First-principles data

## V3Pb2O9 (P1)
r2SCAN+U results
formation energy: -2.18 eV per atom

## defect chalcopyrite zinc indium telluride
r2SCAN with spin-orbit coupling results
inversion energy by r2SCAN (negative if inverted): 1.13 eV

## Sn2AgLi2 (I41/amd)
r2SCAN meta-GGA results
width of the hyperbolic range of photon energy: 0.00 eV
chroma C*: 14
lightness L*: 65
redness a*: 8
yellowness b*: -11
least plasma energy over polarisations: 3.84 eV

## HfSeS (P3m1)
r2SCAN+D4 results
net magnetic moment: 0.00 μB per atom

## ScGaN2 (R-3m), +0.5% biaxial strain in the (0001) plane
DFT (PBEsol) results
strain normal to the (0001) plane: -0.240 %

## LiZnSb (lithium zinc antimonide) (F-43m)
r2SCAN meta-GGA results
density: 5.05 g/cm³
energy above competing phases: 6 meV/atom
cohesive energy: 2.31 eV/atom
experiment: LiZnSb (GaGeLi type, P63mc): density = 5.222 g/cm³

## ZnSiN2 (zinc silicon nitride) (P3m1)
PBE0@PBE results
calculated band gap: 2.77 eV

## HgPbRb2Br6 (Fm-3m)
r2SCAN+rVV10 results
volume: 36.8 Å³ per atom

## dhcp lanthanum metal
LDA+SOC results
remark: doubtful
mean Fermi velocity: 2.375 10⁵ m/s

## SbSeOF7 (P1)
r2SCAN+D4 results
density: 3.89 g/cm³
energy above competing phases: 7 meV/atom

## cubic HfCaF6, compare: unasked
RPBE results
band gap in RPBE: 7.36 eV

## FeO (iron monoxide) (P42/mmc)
r2SCAN meta-GGA results
spin polarisation of a current along its best direction: 69 %
largest altermagnetic splitting: 1.50 eV
mean altermagnetic splitting: 0.507 eV
lead of the best altermagnetic order over the best other: 45.0 meV per magnetic atom

## TiZrP2Cl2 (Pm), sheet, 1L nanosheet
r2SCAN+D3(BJ) results
cleavage energy: 0.33 J/m²

## Zr5ZnSb3 (P63/mcm)
r2SCAN+rVV10 results
density: 7.88 g/cm³
energy above competing phases: -107 meV/atom
cohesive energy: 5.28 eV/atom
states at Fermi level: 0.42 per eV per atom

## Cr4LiO2N3 (R-3m)
r2SCAN meta-GGA results
formation energy: -1.48 eV per atom

## Al2Ni9Nb (P4/mmm), uniaxially strained by +1.5% along [100]
r2SCAN meta-GGA results
volume: 11.3 Å³ per atom

## alpha-lithium metagallate
GW (G₀W₀@PBE) results
calculated smallest direct gap: 6.331 eV
experiment: LiGaO2 (Pna21): band gap = 5.6 eV (powder, optical band gap)

## Be6B2O9 (P21), compare: mixture
LDA against the same mixture results
energy in LDA above the mixture of its competing phases: 9 meV per atom

## PtNa2Te (Cmcm)
HSE06 hybrid DFT results
calculated band gap: 0.00 eV

## PdIr (Pmmm), SL with (m, n) = (3, 3)
DFT (PBEsol) results
calculated band gap: 0.00 eV

## ZnIrB (P4/nmm)
r2SCAN meta-GGA results
calculated band gap: 0.00 eV

## GaAl3N4 (P3m1)
DFT (PBE) results
volume: 10.9 Å³ per atom

## BaSrTi2O6 (BST 50/50) (Pmm2)
r2SCAN+rVV10 results
density: 5.62 g/cm³
energy above competing phases: 6 meV/atom
cohesive energy: 6.61 eV/atom

## SbTeCl (P3m1)
r2SCAN+rVV10 results
volume: 31.1 Å³ per atom